{"compound": "FeZnF5", "space_group": "P-1", "method": "r²SCAN+U", "fractional change in magnetic moment per fractional change in volume": -0.05, "bulk modulus [GPa]": 52.0}
{"compound": "Pt3AgZn2", "space_group": "P4/mmm", "system": "neutral Ag vacancy, 24-atom cell", "method": "r²SCAN", "mean radial displacement of the defect's first coordination shell (positive outward) [angstrom]": -0.024, "largest displacement magnitude among host-lattice atoms [angstrom]": 0.042}
{"compound": "AuPF6", "space_group": "F-43m", "method": "PBEsol", "average volume per atom [Å^3/atom]": 14.4}
{"compound": "YSrNaH6", "space_group": "P3", "method": "r²SCAN", "nearest-neighbour Y–H distance [angstrom]": 2.21, "nearest-neighbour Na–H distance [angstrom]": 2.34, "nearest-neighbour Sr–H distance [angstrom]": 2.47}
{"compound": "Cr2Ni3Pt3", "space_group": "Fmmm", "method": "HSE06", "remark": "doubtful: the cell isn't fully relaxed", "calculated VBM–CBM gap [eV]": 0.00}
{"compound": "Y5As3", "space_group": "P-31m", "system": "Si substituting for As, 1 in 18", "method": "r²SCAN", "electronic DOS in a window of about ±0.4 eV centered on the Fermi energy [states/eV per atom]": 0.668}
{"compound": "In(110)/BaI2(100) junction", "method": "r²SCAN+rVV10", "remark": "this method failed a lab check: work of separation", "ideal work of separation [J m⁻²]": 0.272}
{"compound": "Ti4Co", "space_group": "I4/m", "method": "r²SCAN", "remark": "metallic, and in good metals electrons carry most of the heat", "Pugh ratio (K/G)": 2.35, "longitudinal elastic wave velocity (v_l) [km/s]": 5.98, "transverse speed of sound [km/s]": 3.11, "Debye sound velocity v_D [km/s]": 3.49, "Debye temperature θ_D [K]": 416, "amorphous limit of the lattice thermal conductivity [W/m·K]": 1.1}
{"compound": "In3Cu2Ca3", "space_group": "C2/m", "method": "r²SCAN", "copper electric field gradient (V_zz) [×10²¹ V/m²]": 6.37, "asymmetry parameter of the electric field gradient at Cu": 0.56, "absolute value of the nuclear quadrupole coupling constant of copper [MHz]": 33.9, "highest-frequency Cu NQR line [MHz]": 17.8}
{"compound": "CuN4H12I4", "space_group": "C2/m", "method": "r²SCAN+U+rVV10", "copper electric field gradient (V_zz) [×10²¹ V/m²]": -9.01, "asymmetry parameter of the electric field gradient at Cu": 0.06, "absolute value of the nuclear quadrupole coupling constant of copper [MHz]": 47.9, "highest-frequency Cu NQR line [MHz]": 24.0, "nitrogen electric field gradient (V_zz) [×10²¹ V/m²]": -4.70, "asymmetry parameter of the electric field gradient at N": 0.04}
{"compound": "PrH2(111)/MgBr2(0001) junction", "method": "r²SCAN+rVV10", "remark": "this method failed a lab check: work of separation", "ideal work of separation [J m⁻²]": 0.354}
{"compound": "Pd5YSi2", "space_group": "Immm", "method": "r²SCAN", "nearest-neighbour Pd–Si distance [angstrom]": 2.35, "nearest-neighbour Y–Si distance [angstrom]": 3.13}
{"compound": "Li3Ga(BO3)2", "space_group": "P-1", "system": "(100) surface, ending in O over Li2B, O and O", "method": "r²SCAN", "surface energy γ [J m⁻²]": 0.59}
{"compound": "In6Ag6Ba", "space_group": "Immm", "method": "r²SCAN", "calculated VBM–CBM gap [eV]": 0.00}
{"compound": "WZ indium monophosphide", "system": "T = 600 K", "method": "r²SCAN+rVV10", "cubic anharmonicity of the forces at classical thermal amplitudes as a percentage of the harmonic term": 25, "100 × τ_4ph⁻¹/τ_total⁻¹ for heat-carrying modes": 43, "wave-like tunneling share of κ_L in percent": 0.00}
{"compound": "KZn2(BO3)Cl2", "space_group": "R32", "system": "Cl vacancy", "method": "HSE06", "(+/0) level relative to the valence band maximum [eV]": 4.07, "(+/0) level's depth below the conduction band minimum [eV]": 1.52, "(0/-) level relative to the valence band maximum [eV]": 4.65, "(0/-) level's depth below the conduction band minimum [eV]": 0.94}
{"compound": "RuAgCl4", "space_group": "P-1", "method": "HSE06", "largest absolute integrated magnetization in any Ru atomic sphere [μB]": 0.73}
{"compound": "C22H12S4", "space_group": "P-1", "method": "rVV10", "remark": "doubtful: the cell isn't fully relaxed", "average volume per atom [Å^3/atom]": 10.8, "observed": "volume 10.92 Å³/atom (93 K, diffraction)"}
{"compound": "GaAuSe2", "space_group": "P42/m", "method": "PBEsol", "C13 [GPa]": 5.99, "C33 [GPa]": 50.75, "C44 [GPa]": 3.66, "Voigt-Reuss-Hill Poisson ratio ν_VRH": 0.251, "polycrystalline longitudinal elastic wave velocity v_l [km/s]": 1.661, "transverse sound velocity v_t of the polycrystalline aggregate [km/s]": 0.958}
{"compound": "ordered MgHf0.5Ti0.5", "space_group": "R3m", "method": "r²SCAN", "bare Drude plasma energy [eV]": 3.05, "smallest principal value of unscreened ħω_p [eV]": 1.88, "lowest volume plasmon energy E_p [eV]": 14.33, "LSPR quality factor −ε′/ε″ (λ = 633 nm)": 0.42, "solar energy absorption of an opaque layer [%]": 32, "visible transmittance T_vis at a film thickness of 10 nm [%]": 15}
{"compound": "Tl5Se2I", "space_group": "I4/mcm", "method": "r²SCAN+rVV10", "single-crystal elastic constant C11 [GPa]": 47.3, "single-crystal elastic constant C12 [GPa]": 24.1, "single-crystal elastic constant C13 [GPa]": 12.8, "single-crystal elastic constant C33 [GPa]": 34.4, "single-crystal elastic constant C44 [GPa]": 9.2, "single-crystal elastic constant C66 [GPa]": 15.6}
{"compound": "TiTaB4", "space_group": "Immm", "method": "r²SCAN", "R(450 nm) [%]": 45, "R(550 nm) [%]": 54, "R(633 nm) [%]": 60, "R(650 nm) [%]": 60}
{"compound": "CaZrO3", "space_group": "R-3", "system": "(10-14) surface, ending in O over 2 O, from the bulk band edges", "method": "HSE06", "surface electron affinity (EA) [eV]": 1.06}
{"compound": "BeNaH3", "space_group": "P21/c", "method": "r²SCAN", "hull distance [meV/atom]": 12, "cohesive energy of the solid [eV per atom]": 2.63, "density [g/cm^3]": 1.08}